{"formula": "RuRhPt2", "sg": "P4/mmm", "xc": "r2SCAN", "softest optical mode frequency at q = 0 (negative if unstable) [cm^-1]": 126.3, "linear CTE α_avg (300 K) [×10⁻⁶ K⁻¹]": 8.468, "macroscopic Grüneisen parameter at 300 K": 2.597, "Cp (300 K) [J/(mol K)]": 101.56, "third-law entropy at 298.15 K [J/(mol K)]": 144.72}
{"formula": "NaGaSe2", "sg": "R-3m", "xc": "PBEsol", "softest optical mode frequency at q = 0 (negative if unstable) [cm^-1]": 89.43, "linear CTE α_avg (300 K) [×10⁻⁶ K⁻¹]": 20.61, "α⊥c(300 K) [×10⁻⁶ K⁻¹]": 18.89, "αc at 300 K [×10⁻⁶ K⁻¹]": 24.05, "macroscopic Grüneisen parameter at 300 K": 1.556, "Cp (300 K) [J/(mol K)]": 98.88}
{"formula": "calcium sulphate (CaSO₄)", "sg": "I4₁/amd", "xc": "PBEsol", "softest optical mode frequency at q = 0 (negative if unstable) [cm^-1]": 86.09, "linear CTE α_avg (300 K) [×10⁻⁶ K⁻¹]": 11.03, "α⊥c(300 K) [×10⁻⁶ K⁻¹]": 11.77, "αc at 300 K [×10⁻⁶ K⁻¹]": 9.551, "macroscopic Grüneisen parameter at 300 K": 1.099, "Cp (300 K) [J/(mol K)]": 100.80, "experiment": "CaSO4 (Cmcm): linear thermal expansion coefficient = 16 10⁻⁶/K (293 to 873 K), linear thermal expansion coefficient = 12.3 10⁻⁶/K (295 K, high-temperature X-ray powder diffraction); CaSO4 (anhydrite, Cmcm): heat capacity = 99.36 J/(mol K) (295.7 K, natural mineral)"}
{"formula": "Pb2CdSe3", "sg": "P-3m1", "xc": "PBEsol", "softest optical mode frequency at q = 0 (negative if unstable) [cm^-1]": 51.19, "linear CTE α_avg (300 K) [×10⁻⁶ K⁻¹]": 18.47, "α⊥c(300 K) [×10⁻⁶ K⁻¹]": 16.00, "αc at 300 K [×10⁻⁶ K⁻¹]": 23.41, "macroscopic Grüneisen parameter at 300 K": 2.118, "Cp (300 K) [J/(mol K)]": 152.28}